Within r²SCAN, Ga2 O7 Pb1 Sb2 (#155) is found to have a shortest Ga–O bond length of 1.80 Å, a shortest Sb–O bond length of 1.97 Å and a shortest Pb–O bond length of 2.61 Å.
Within HISS, stannite Cu2ZnGeSe4 (#121) (+1% isotropic strain within the (001) plane) is found to have a volume per atom of 22.0 A^3/atom. Experimentally, unstrained Cu2ZnGeSe4 (I-42m) has a volume of 21.73 Å³/atom (diffraction).
Within r²SCAN, ordered MgSe0.5S0.5 (#115) (under uniaxial strain of -3% in the [100] direction) (remark: doubtful) is found to have a harmonic mean of the directional hole effective masses of 0.639 m_0.
Within r²SCAN+rVV10, Ga1 K1 Te2 (#15) is found to have a mh* (∥ a) of 0.95 m_0 and a hole effective mass along [010] of 0.95 m_0.
Ag1 Br3 Zn1 (#12) was studied in r²SCAN+rVV10, where its formation energy per atom equals -0.75 eV/atom.
Nd1 Tl3 (#221) was studied in r²SCAN, where its intrinsic resistivity at 300 K equals 19.0 uOhm cm.
B14 Ca1 Fe1 (#74) was studied in r²SCAN, where its formation energy relative to the convex hull equals 53 meV per atom, its cohesive energy (E_coh) equals 6.03 eV/atom and its D_calc equals 3.22 g/cc.
Within r²SCAN-L, Al6 Co1 Ni1 Pt2 (#6) (+3% isotropic strain within the (001) plane) is found to have a density of states within about 0.2 eV of the Fermi energy of 0.321 states/eV per atom.
LiVSeS (P-3m1) was studied in r²SCAN, where its formation energy relative to the convex hull equals 57 meV per atom, its cohesive energy (E_coh) equals 4.15 eV/atom and its D_calc equals 4.28 g/cc.
Heusler Co2FeGe (Fm-3m) was studied in r²SCAN, where its net magnetic moment μ equals 1.50 μB/atom. In the lab, it shows a saturation moment per atom of 1.427 μB (polycrystal, 1.8 K, VSM).
Within r²SCAN, Ce1 In2 Pt2 (#11) is found to have an electronic DOS at the Fermi energy of 0.66 per eV per atom.
the In2 N4 Sc1 Y1(100) surface (#119) (slab thickness = 11.8 Å) was studied in r²SCAN, where its calculated Eg equals 1.23 eV.
Al2 As3 B2 P1 (#6) was studied in PET-OMat-S (machine-learned potential), where its K0 equals 93 GPa.
Within r²SCAN, Mg7 Sr3 Zn2 (#166) is found to have a shear modulus μ of 19.1 GPa, a modulus of elasticity of 47.7 GPa, a Poisson's ratio of 0.25, a D_calc of 2.82 g/cc, a K of 31.3 GPa and a universal anisotropy index A^U of 0.17.
Within PET-OMat-S (machine-learned potential), Bi2 Pb1 Zn1 (#123) is found to have an elastic modulus C11 of 48.60 GPa, an elastic modulus C12 of 55.27 GPa, an elastic modulus C13 of 33.01 GPa, an elastic modulus C33 of 75.43 GPa, an elastic modulus C44 of 2.03 GPa and a largest normal-mode wavenumber at the simulation cell's Brillouin-zone center of 90.31 cm-1.
Within r²SCAN, Dy2 O12 W3 (#15) is found to have a root-mean-square displacement of Dy along one axis at 298 K of 0.071 Å, a root-mean-square displacement of W along one axis at 298 K of 0.076 Å and a root-mean-square displacement of O along one axis at 298 K of 0.098 Å.
Within r²SCAN+rVV10, Te1 V1 (#129) is found to have an average on-site force constant of V of 169 N/m and an average on-site force constant of Te of 130 N/m.
Pt1 Sc1 Zr2 (#71) was studied in r²SCAN, where its electronic DOS at the Fermi energy equals 0.62 per eV per atom.
Cs1 Mo2 O8 Rh1 (#12) was studied in HSE, where its calculated smallest direct gap equals 3.17 eV and its calculated SOC-corrected band gap equals 3.01 eV.
Within HSE06 + spin-orbit coupling, holes in wurtzite BN is found to have a (S²σ/τ)_max at T = 300 K of 8.4 ×10¹⁰ W/(m K² s), a (S²σ/τ)_max at T = 600 K of 24 ×10¹⁰ W/(m K² s) and a (S²σ/τ)_max at T = 900 K of 49 ×10¹⁰ W/(m K² s).
Within r²SCAN, Pd2 Pt1 Zr1 (#123) is found to have a C11 of 304 GPa, a C12 of 172 GPa, a C13 of 148 GPa, a C33 of 300 GPa, a C44 of 105 GPa and a C66 of 121 GPa.
Ba1 Br6 Mn1 Tl2 (#14) was studied in r²SCAN+U+rVV10, where its formation energy relative to the convex hull equals 65 meV per atom, its D_calc equals 5.37 g/cc and its formation energy with SOC equals -1.435 eV/atom.
Within GGA-PBEsol, Ti1 Zn5 (#65) (lattice fixed to that of HfZn5) is found to have a softest optical mode frequency at q = 0 (negative if unstable) of 96.93 cm-1.
Cl6 Ge1 Rb1 Sc1 (#149) was studied in r²SCAN+rVV10 shifted to the HSE06 gap, where its refractive index in the long-wavelength limit equals 1.81, its ε∞ equals 3.29, its 589 nm refractive index equals 1.87, its double refraction at long wavelengths equals 0.069, its birefringence at 589 nm equals 0.089 and its νd equals 21.